O2 Os1 in P4₂/mnm was studied in DFT (PBEsol), where its bulk modulus equals 314 GPa. Within r2SCAN+rVV10, Mg2 Pb1 Se3 in P3̄m1 is found to have a bulk modulus of 63 GPa. ordered W₂Ge₀.₅Si₀.₅ in I422 was studied in r2SCAN meta-GGA, where its bulk modulus equals 284 GPa. Within PET-OMAD-S (machine-learned potential), Al1 As1 In1 Sb1 in P3m1 is found to have a bulk modulus of 52 GPa. beta-cristobalite SiO2 in I-42d was studied in PET-OMAD-S (machine-learned potential), where its bulk modulus equals 22 GPa. As measured, SiO2 (amorphous, fused silica) has a bulk modulus of 38 GPa. Within r2SCAN+U, Cr1 Cu1 O2 in R3̄m is found to have a bulk modulus of 173 GPa. In experiments on it, the bulk modulus is 156 GPa (3-layer polytype, powder, synchrotron XRD in diamond anvil cell). Within DFT-LDA, LiF in Fm-3m is found to have a bulk modulus of 87 GPa. When LiF (Fm-3m) is measured, the bulk modulus is 67 GPa (cubic, polycrystal, 293 K). F3 Na1 Sn1 in R3c was studied in r2SCAN meta-GGA, where its bulk modulus equals 11 GPa. In1 N3 Sc2 in I4/mmm (-1.2% [001] uniaxial strain) was studied in DFT (PBEsol), where its bulk modulus equals 205 GPa. Within r2SCAN meta-GGA, Ir2 Pt1 Rh1 in P4mm is found to have a bulk modulus of 321 GPa. Within DFT (PBE), rock-salt LaSe in Fm3̄m is found to have a bulk modulus of 73 GPa. In the lab, LaSe (Fm-3m) shows a bulk modulus of 74 GPa (powder, synchrotron X-ray diffraction in a diamond anvil cell). Al3 Cu2 Ni1 in P4/mmm was studied in PET-OMAD-S (machine-learned potential), where its bulk modulus equals 131 GPa. Co4 Mg1 O5 in I4̄ was studied in MACE-MPA-0 (machine-learned potential), where its bulk modulus equals 160 GPa. zinc-blende BP (pressure: 5 GPa) was studied in DFT (PBEsol), where its bulk modulus equals 188 GPa. Experiment gives BP (F-43m) at ambient pressure a bulk modulus of 175 GPa (polycrystal, 298 K). TiSiC2 in R3m (+1% uniaxial strain along [1-100]) was studied in DFT (PBEsol), where its bulk modulus equals 186 GPa. CsSmS2 in P63/mmc was studied in r2SCAN+rVV10, where its bulk modulus equals 46 GPa. alpha-Zr₂N₂S (-1% (0001) biaxial strain) was studied in DFT (PBEsol), where its bulk modulus equals 181 GPa. ZnInPS in R3m was studied in DFT (PBEsol), where its bulk modulus equals 68 GPa. KNb4O6 in P4/mmm was studied in r2SCAN meta-GGA, where its bulk modulus equals 197 GPa. Hf1 Ni1 Rh1 Si1 in P6₃mc was studied in DFT (PBE), where its bulk modulus equals 183 GPa. Within DFT (PBEsol), AgAlTe2 in I-42d is found to have a bulk modulus of 50 GPa. As1 Nb2 Si1 in P6₃/mmc was studied in DFT (PBEsol), where its bulk modulus equals 164 GPa. F8 Hf1 V1 in C2/c was studied in r2SCAN+rVV10, where its bulk modulus equals 42 GPa. NiGeSe in Pca21 was studied in r2SCAN meta-GGA, where its bulk modulus equals 113 GPa.